DFT results

## C8H13NO2 (P21)
r2SCAN+rVV10 shifted to the HSE06 gap results
onset of direct absorption at 1 per μm: 5.51 eV
calculated onset above band gap: 0.36 eV
onset of direct absorption at 10 per μm: 6.93 eV
direct absorption at 589 nm: 0.00 per μm
efficiency of an ideal solar cell 0.5 μm thick by direct absorption: 0.0 %

## Cu3AsSe4 (Pmn21), on the lattice of Cu3AsS4
r²SCAN results
density of states within about 0.4 eV of the Fermi level: 0.324 states/eV per atom

## RbMgVI6 (C2)
r2SCAN+U+rVV10 results
electron mass (normal to the bc plane): 3.5 m_e
electron mass (along b): 6.9 m_e

## AgCuTiS3 (P21/m)
r²SCAN results
electron effective mass: 1.70 m_e

## Ba4ErRu3O12 (1 1 -1) (Cm), BaO3-terminated, with Ru beneath and, on the other side, BaO-terminated, with BaO beneath
r²SCAN results
mean surface energy: 0.99 J/m²
mean tensile surface stress averaged over directions: 0.0 N/m

## RbTe2F9 (P-1)
r2SCAN+rVV10 results
volume: 16.0 Å³/atom

## FeRuN4 (P2_12_12), 2 + 2 superlattice
r²SCAN results
density: 7.107 g/cm³
mean distance to the nearest neighbour: 1.550 Å
lattice constant a: 3.936 Å
lattice constant b: 4.758 Å
lattice constant c: 5.314 Å
mean distance from Ru to its 6 nearest neighbours: 2.053 Å

## Ca2Co3Ga9 (C2/c)
r²SCAN results
field gradient Vzz (Ca): -0.23 ×10²¹ V/m²
field gradient's asymmetry (Ca): 0.78
quadrupole coupling size (Ca): 0.223 MHz
highest NQR line (Ca): 0.045 MHz

## amorphous Sn48Zn34W18 oxide
r2SCAN+rVV10 results
remark: a learned potential made the glass
density: 6.41 g/cm³

## C12H12Cl2N2Pt (C2/c)
r2SCAN+rVV10 results
hole mass (at 2° from the normal to the ab plane): 10 m_e
hole mass (at 2° from a): 22 m_e
hole mass (along b): 34 m_e

## CaHg2Se3 (Imm2)
r2SCAN+rVV10 results
density: 6.07 g/cm³
energy above competing phases: 162 meV/atom
cohesive energy: 2.75 eV/atom

## SrLa2Ga3 (P4/mmm)
HSE results
volume: 27.8 Å³/atom

## Zn2GeO4 (Cmmm), on the lattice of Zn2SnO4
r²SCAN results
calculated band gap: 1.11 eV
expt.: unstrained Zn2GeO4 (R-3): band gap = 4.4 eV (powder, diffuse reflectance)

## RuAl3 (P-3m1)
SG4 results
resistivity times mean free path, ρλ (along c): 6.647 10⁻¹⁶ Ω m²

## Na2SiH6 (Fm-3m)
HSE results
calculated band gap: 2.53 eV

## SrCa3Ag4 (P3m1), on the lattice of SrCa3Cu4
r²SCAN results
mean distance to the nearest neighbour: 2.770 Å
mean distance from the Ag site to its 3 nearest neighbours: 2.594 Å

## Cs2SrTa6Cl18 (R-3)
r2SCAN+rVV10 results
nearest neighbours (Ta–Cl): 2.46 Å
nearest neighbours (Sr–Cl): 2.88 Å
nearest neighbours (Cs–Cl): 3.47 Å

## SrRhGe3 (1 0 0) (I4mm), SrRhGe3-terminated, with SrRhGe3 beneath
r²SCAN results
outer atoms move out from slab middle (Rh): -0.14 Å
outer atoms move out from slab middle (Sr): -0.07 Å

## SrTiF6 (R-3)
r²SCAN results
static dielectric constant: 5.5

## C-type AlP3O9
r²SCAN results
bulk over shear modulus: 1.07
longitudinal sound speed: 7.30 km/s
transverse sound speed: 4.71 km/s
mean sound speed: 5.17 km/s
Debye temperature: 683 K
minimum lattice thermal conductivity: 1.8 W/(m K)

## Li3LaN2 (1 1 0) (Pmc2_1)
r²SCAN results
surface ionization energy: 2.02 eV

## CuAu-ordered CuInTe2 (P-4m2)
r2SCAN+rVV10 results
energy above hull: 0.0 meV/atom
cohesive energy: 3.28 eV/atom
density: 6.03 g/cm³
formation energy with spin-orbit coupling: -0.322 eV/atom
expt.: CuInTe2 (I-42d): cohesive energy = 2.78 eV per atom (heat of atomization), formation enthalpy = -107.1 kJ/mol; CuInTe2 (chalcopyrite, I-42d): density = 6.1 g/cm³

## Mg5CdS6 (C2/m), F substitutional on S, site 4i at 0.24 0 0.76, in the growth that favours it most
r2SCAN with HSE06 band edges results
formation energy with Fermi level at valence band top (charge +1): -0.65 eV
formation energy with Fermi level at valence band top (charge -1): 4.84 eV

## P-3m1 SnS2(0001) on C2221 Y3TaO7(110)
r2SCAN+rVV10 with HSE06 band edges results
valence offset (film less substrate): -0.298 eV
conduction offset (film less substrate): -3.08 eV

## ZrNb2Tc3 (P4/mmm)
r²SCAN results
interband ε2 (3 eV): 30
interband ε2 (5 eV): 18

## TlCuCoCl6 (P1)
r2SCAN+U+rVV10 results
magnetic moment: 0.00 μB/atom

## Sr5Ge2Bi (I4/mcm)
r²SCAN results
remark: the magnetic order is undecided
largest atomic moment: 0.05 μB
magnetisation: 0.04 T
size of the spin polarisation at Fermi level: 41 %

## EuIr2Si2 (I4/mmm)
r²SCAN results
field gradient Vzz (Eu): -10.2 ×10²¹ V/m²
field gradient's asymmetry (Eu): 0.00
quadrupole coupling size (Eu): 222 MHz
highest NQR line (Eu): 66.7 MHz
field gradient Vzz (Si): 1.38 ×10²¹ V/m²
field gradient's asymmetry (Si): 0.01

## La3RuTe2 (I4/mmm)
r2SCAN+rVV10 results
elastic constant (C11): 75.6 GPa
elastic constant (C12): 53.5 GPa
elastic constant (C13): 27.0 GPa
elastic constant (C33): 114 GPa
elastic constant (C44): 23.3 GPa
elastic constant (C66): 46.3 GPa

## Mg2Hg4STe5 (P3m1)
GGA-PBEsol results
volume: 32.4 Å³/atom

## HoCr2O5 (Cmcm)
r2SCAN+U results
remark: 4f levels left out
calculated band gap: 0.00 eV

## ZrPtAg (I4mm)
r²SCAN results
resistivity times mean free path along worst axis: 16.9 ×10⁻¹⁶ Ω m²